Calculations on LaGaAl2 (Cmcm, orthorhombic) with r2SCAN yield an E above hull of 31 meV per atom, an atomization energy per atom of 4.03 eV atom⁻¹, a DOS at EF of 0.30 per eV per atom, an unrenormalized Sommerfeld coefficient γ0 of 2.80 mJ/(mol K²) and a calculated density of 4.93 g/cm^3.
Calculations on La2Pd5P2 (P4/mmm, tetragonal) with r2SCAN yield an E above hull of 97 meV per atom, an atomization energy per atom of 4.87 eV atom⁻¹, a DOS at EF of 0.23 per eV per atom, an unrenormalized Sommerfeld coefficient γ0 of 4.77 mJ/(mol K²) and a calculated density of 8.86 g/cm^3.
Calculations on Y3Ir (Cmcm) with r2SCAN yield an E above hull of 38 meV per atom, an atomization energy per atom of 5.43 eV atom⁻¹, a DOS at EF of 0.92 per eV per atom, an unrenormalized Sommerfeld coefficient γ0 of 8.64 mJ/(mol K²), a calculated density of 6.98 g/cm^3 and an energy of formation including the spin-orbit interaction of -0.554 eV atom⁻¹.
Calculations on LaSi3 (P6_3/mmc, hexagonal) with r2SCAN yield an E above hull of 143 meV per atom, an atomization energy per atom of 4.87 eV atom⁻¹, a DOS at EF of 0.34 per eV per atom, an unrenormalized Sommerfeld coefficient γ0 of 3.16 mJ/(mol K²) and a calculated density of 4.67 g/cm^3.
With r2SCAN, we obtain for La2Pt3ZnSn4 (P-4m2, tetragonal) an E above hull of 25 meV per atom, an atomization energy per atom of 4.84 eV atom⁻¹, a DOS at EF of 0.36 per eV per atom, an unrenormalized Sommerfeld coefficient γ0 of 8.6 mJ/(mol K²), a calculated density of 10.24 g/cm^3 and an energy of formation including the spin-orbit interaction of -0.876 eV atom⁻¹.
Calculations on Ba2Mg5In3 (P-4m2, tetragonal) with r2SCAN yield an E above hull of 86 meV per atom, an atomization energy per atom of 2.24 eV atom⁻¹, a DOS at EF of 0.52 per eV per atom, an unrenormalized Sommerfeld coefficient γ0 of 12.3 mJ/(mol K²) and a calculated density of 4.02 g/cm^3.
Calculations on La2Ni4RhSi3 (P-4m2) with r2SCAN yield an E above hull of 126 meV per atom, an atomization energy per atom of 5.24 eV atom⁻¹, a DOS at EF of 0.81 per eV per atom, an unrenormalized Sommerfeld coefficient γ0 of 19.2 mJ/(mol K²) and a calculated density of 7.16 g/cm^3.
With r²SCAN+rVV10, we obtain for Pd3SnTe (Pmmn) an E above hull of 76 meV per atom, an atomization energy per atom of 4.27 eV atom⁻¹, a DOS at EF of 0.40 per eV per atom, an unrenormalized Sommerfeld coefficient γ0 of 4.70 mJ/(mol K²), a calculated density of 9.95 g/cm^3 and an energy of formation including the spin-orbit interaction of -0.400 eV atom⁻¹.
Calculations on La3Bi2Te (Immm) with r²SCAN+rVV10 yield an E above hull of 0.0 meV per atom, an atomization energy per atom of 4.89 eV atom⁻¹, a DOS at EF of 0.36 per eV per atom, an unrenormalized Sommerfeld coefficient γ0 of 5.16 mJ/(mol K²), a calculated density of 7.51 g/cm^3 and an energy of formation including the spin-orbit interaction of -1.498 eV atom⁻¹.
With r2SCAN, we obtain for HfCrMn (Pm, monoclinic) an E above hull of 44 meV per atom, an atomization energy per atom of 4.41 eV atom⁻¹, a DOS at EF of 0.63 per eV per atom, an unrenormalized Sommerfeld coefficient γ0 of 4.44 mJ/(mol K²), a calculated density of 9.92 g/cm^3 and an energy of formation including the spin-orbit interaction of -0.055 eV atom⁻¹.
Calculations on Na2RuNbO6 (P2_1/c, monoclinic) with r2SCAN yield an E above hull of 10 meV per atom, an atomization energy per atom of 5.26 eV atom⁻¹, a DOS at EF of 0.03 per eV per atom, an unrenormalized Sommerfeld coefficient γ0 of 0.6 mJ/(mol K²) and a calculated density of 4.95 g/cm^3.
Calculations on Ba3Pt2In9 (Immm) with r2SCAN yield an E above hull of 92 meV per atom, an atomization energy per atom of 3.36 eV atom⁻¹, a DOS at EF of 0.49 per eV per atom, an unrenormalized Sommerfeld coefficient γ0 of 16.2 mJ/(mol K²), a calculated density of 7.89 g/cm^3 and an energy of formation including the spin-orbit interaction of -0.566 eV atom⁻¹.
With r2SCAN, we obtain for SrAg (Pnma, orthorhombic) an E above hull of 0.0 meV per atom, an atomization energy per atom of 2.62 eV atom⁻¹, a DOS at EF of 0.52 per eV per atom, an unrenormalized Sommerfeld coefficient γ0 of 2.44 mJ/(mol K²) and a calculated density of 5.14 g/cm^3. In the lab, SrAg (orthorhombic, Pnma) shows a density of 5.13 g/cm³ (X-ray diffraction).
Calculations on NbMoNi6 (Pmm2, orthorhombic) with r2SCAN yield an E above hull of 0.0 meV per atom, an atomization energy per atom of 5.17 eV atom⁻¹, a DOS at EF of 0.67 per eV per atom, an unrenormalized Sommerfeld coefficient γ0 of 12.64 mJ/(mol K²) and a calculated density of 9.53 g/cm^3.
Calculations on La3Ir4Sn13 (Pm-3n) with r2SCAN yield an E above hull of 0.0 meV per atom, an atomization energy per atom of 4.70 eV atom⁻¹, a DOS at EF of 0.35 per eV per atom, an unrenormalized Sommerfeld coefficient γ0 of 16.6 mJ/(mol K²), a calculated density of 9.57 g/cm^3 and an energy of formation including the spin-orbit interaction of -0.556 eV atom⁻¹.
Calculations on ErAl2Ge2 (P-3m1) with r2SCAN yield an E above hull of 0.0 meV per atom, a DOS at EF of 0.27 per eV per atom, an unrenormalized Sommerfeld coefficient γ0 of 3.20 mJ/(mol K²) and a calculated density of 5.99 g/cm^3. Experimentally, ErAl2Ge2 (P-3m1) has a density of 6.032 g/cm³ (Al2CaSi2 type, X-ray density, powder XRD Rietveld).
Calculations on GdNiBr (P-3m1, trigonal) with r²SCAN+rVV10 yield an E above hull of 2 meV per atom, an atomization energy per atom of 4.72 eV atom⁻¹, a DOS at EF of 0.61 per eV per atom, an unrenormalized Sommerfeld coefficient γ0 of 4.35 mJ/(mol K²) and a calculated density of 6.82 g/cm^3.
Calculations on Zr2Cr4Zn3C3 (C2/c) with r2SCAN yield an E above hull of 34 meV per atom, an atomization energy per atom of 4.73 eV atom⁻¹, a DOS at EF of 0.41 per eV per atom, an unrenormalized Sommerfeld coefficient γ0 of 11.5 mJ/(mol K²) and a calculated density of 6.83 g/cm^3.
With r2SCAN, we obtain for Mn2CoZnN (P4/mmm, tetragonal) an E above hull of 71 meV per atom, an atomization energy per atom of 3.77 eV atom⁻¹, a DOS at EF of 0.34 per eV per atom, an unrenormalized Sommerfeld coefficient γ0 of 3.95 mJ/(mol K²) and a calculated density of 7.08 g/cm^3.
With r2SCAN, we obtain for YSnSi (Cmcm) an E above hull of 41 meV per atom, an atomization energy per atom of 4.62 eV atom⁻¹, a DOS at EF of 0.40 per eV per atom, an unrenormalized Sommerfeld coefficient γ0 of 2.82 mJ/(mol K²), a calculated density of 5.60 g/cm^3 and an energy of formation including the spin-orbit interaction of -0.603 eV atom⁻¹.
Calculations on CaCo4As2 (P4_2/mnm, tetragonal) with r2SCAN yield an E above hull of 99 meV per atom, an atomization energy per atom of 4.15 eV atom⁻¹, a DOS at EF of 0.70 per eV per atom, an unrenormalized Sommerfeld coefficient γ0 of 11.55 mJ/(mol K²) and a calculated density of 7.05 g/cm^3.
Calculations on Ba6MgGa2 (Immm, orthorhombic) with r2SCAN yield an E above hull of 25 meV per atom, an atomization energy per atom of 2.40 eV atom⁻¹, a DOS at EF of 0.72 per eV per atom, an unrenormalized Sommerfeld coefficient γ0 of 15.30 mJ/(mol K²) and a calculated density of 3.93 g/cm^3.
With r2SCAN, we obtain for Zr2CoRu (P4/mmm, tetragonal) an E above hull of 17 meV per atom, an atomization energy per atom of 6.10 eV atom⁻¹, a DOS at EF of 0.49 per eV per atom, an unrenormalized Sommerfeld coefficient γ0 of 4.60 mJ/(mol K²) and a calculated density of 8.37 g/cm^3.
With r2SCAN, we obtain for HfZrSnC (P-6m2) an E above hull of 8 meV per atom, an atomization energy per atom of 6.59 eV atom⁻¹, a DOS at EF of 0.39 per eV per atom, an unrenormalized Sommerfeld coefficient γ0 of 3.64 mJ/(mol K²), a calculated density of 9.39 g/cm^3 and an energy of formation including the spin-orbit interaction of -0.858 eV atom⁻¹.
With r²SCAN+rVV10, we obtain for Eu2Cd2As3 (C2/m, monoclinic) an E above hull of 6 meV per atom, an atomization energy per atom of 3.32 eV atom⁻¹, a DOS at EF of 0.13 per eV per atom, an unrenormalized Sommerfeld coefficient γ0 of 2.17 mJ/(mol K²) and a calculated density of 7.22 g/cm^3.
Calculations on Sr2YHfO6 (P2_1/c, monoclinic) with r2SCAN yield an E above hull of 107 meV per atom, an atomization energy per atom of 6.41 eV atom⁻¹, a DOS at EF of 0.71 per eV per atom, an unrenormalized Sommerfeld coefficient γ0 of 16.7 mJ/(mol K²), a calculated density of 6.09 g/cm^3 and an energy of formation including the spin-orbit interaction of -3.302 eV atom⁻¹.
With r²SCAN+U, we obtain for Na3Ni2PdO6 (C2/m, monoclinic) an E above hull of 0.0 meV per atom, a DOS at EF of 0.22 per eV per atom, an unrenormalized Sommerfeld coefficient γ0 of 6.2 mJ/(mol K²) and a calculated density of 5.20 g/cm^3.
Calculations on SrZrPt2Ga2 (P-3m1, trigonal) with r2SCAN yield an E above hull of 6 meV per atom, an atomization energy per atom of 5.08 eV atom⁻¹, a DOS at EF of 0.63 per eV per atom, an unrenormalized Sommerfeld coefficient γ0 of 8.94 mJ/(mol K²), a calculated density of 9.40 g/cm^3 and an energy of formation including the spin-orbit interaction of -0.987 eV atom⁻¹.
Calculations on MgCu2Al (Fm-3m, cubic) with r2SCAN yield an E above hull of 53 meV per atom, an atomization energy per atom of 3.46 eV atom⁻¹, a DOS at EF of 0.22 per eV per atom, an unrenormalized Sommerfeld coefficient γ0 of 2.04 mJ/(mol K²) and a calculated density of 5.37 g/cm^3.
With r²SCAN+U, we obtain for Mn7V(PO4)12 (P1) an E above hull of 72 meV per atom, a DOS at EF of 0.31 per eV per atom, an unrenormalized Sommerfeld coefficient γ0 of 50.3 mJ/(mol K²) and a calculated density of 3.37 g/cm^3.
With r2SCAN, we obtain for Rh5Pt (Cmmm, orthorhombic) an E above hull of 0.0 meV per atom, an atomization energy per atom of 5.50 eV atom⁻¹, a DOS at EF of 1.35 per eV per atom, an unrenormalized Sommerfeld coefficient γ0 of 19.08 mJ/(mol K²), a calculated density of 14.05 g/cm^3 and an energy of formation including the spin-orbit interaction of -0.019 eV atom⁻¹.
Calculations on YIr2Si2 (I4/mmm, tetragonal) with r2SCAN yield an E above hull of 0.0 meV per atom, an atomization energy per atom of 6.72 eV atom⁻¹, a DOS at EF of 0.35 per eV per atom, an unrenormalized Sommerfeld coefficient γ0 of 4.15 mJ/(mol K²), a calculated density of 10.73 g/cm^3 and an energy of formation including the spin-orbit interaction of -1.156 eV atom⁻¹. In the lab, YIr2Si2 (P4/nmm) shows a Sommerfeld coefficient of 8 mJ/(mol K²) (from the heat capacity, on a polycrystal).